DFT results

formula & symmetry & system & functional & volume [Å³/atom] & observed \\
\hline
Bi1 La1 Mg2 O6 & R3 & - & HSEsol & 12.3 & - \\
F1 H1 O1 V1 & P212121 & - & r²SCAN+U & 9.5 & - \\
Ni2CuAl & P4/mmm & - & r2SCAN meta-GGA & 11.2 & - \\
K2 Mg1 Sb2 Sr1 & Pmc21 & - & r²SCAN+rVV10 & 33.3 & - \\
Al3 Au2 Hf1 Pt1 Ti2 & Amm2 & - & optB88-vdW & 17.2 & - \\
Ag2 Li1 Rb3 Sb2 & Pm & - & r2SCAN meta-GGA & 35.1 & - \\
Ba5 Ca2 Sr5 & C2/m & - & r2SCAN meta-GGA & 57.5 & - \\
Al1 C2 Mg1 V4 & P-6m2 & - & SOGGA & 12.3 & - \\
MgCu2SnSe4 & I-4 & - & MS1 & 24.1 & - \\
Ca2 Pd1 Rh3 Sb4 & P-4m2 & - & r2SCAN meta-GGA & 21.6 & - \\
Zr3In2Al & P4/mmm & - & DFT (PBEsol) & 20.4 & - \\
Ni1 Sb1 Y1 & F-43m & - & DFT-LDA & 20.0 & volume = 20.96 Å³/atom (diffraction) \\
Al3 C1 Zr5 & P63/mcm & - & r2SCAN meta-GGA & 18.7 & - \\
Ge4 Mg1 Rh1 & I4/mcm & - & r2SCAN meta-GGA & 17.6 & - \\
Ge1 Lu15 O40 Sc1 Ti7 & P1 & - & r²SCANh & 13.8 & - \\
Ce2 F2 Se1 Te1 & P4mm & - & SevenNet-0 (machine-learned potential) & 21.9 & - \\
Rh3 Ta1 Zr2 & Immm & - & r2SCAN meta-GGA & 17.6 & - \\
F6 Mn3 O1 & P1 & - & r²SCAN+U & 12.2 & - \\
As2 Se3 & C2/m & under uniaxial strain of -0.5% in the [010] direction & MACE-MPA-0+D3(BJ) (machine-learned potential) & 24.3 & unstrained As2 Se3 (C2/m): volume = 23.13 Å³/atom (diffraction) \\
SrZnAs2 & Pnma & - & r2SCAN meta-GGA & 23.1 & - \\
Co2 N1 Zr8 & C2/m & under uniaxial strain of +1.2% in the [010] direction & DFT (PBEsol) & 18.3 & - \\
Sb16 Se3 & R-3m & - & r²SCAN+rVV10 & 29.7 & - \\
Ta2.5V2.5Ge3 & I4/mcm & random substitutional alloy & r2SCAN meta-GGA & 15.2 & - \\
NbRh2Al3 & P4/mmm & -1% biaxial strain in the (001) plane & r²SCAN+rVV10 & 14.2 & - \\
Mg2 Pd3 Sr1 & P6/mmm & - & r2SCAN meta-GGA & 19.9 & - \\
Cl4 In1 Mn1 Rb1 & P21/m & - & r²SCAN+U+rVV10 & 29.4 & - \\
Cr2 In1 S4 & Fd-3m & - & r2SCAN meta-GGA & 20.0 & - \\
Ag7 Ir1 & Fm-3m & - & DFT (PBEsol) & 16.2 & - \\
Ag1 Br6 Li2 Y1 & C2 & - & r²SCAN+rVV10 & 26.5 & - \\
Mn15 Si26 & I-42d & - & rVV10 & 12.1 & volume = 12.18 Å³/atom (diffraction) \\
V1 W1 & Pm-3m & - & HSEsol & 14.0 & - \\
As1 Hf1 La1 O6 & P-1 & spin polarisation off & r²SCAN+rVV10 & 12.7 & - \\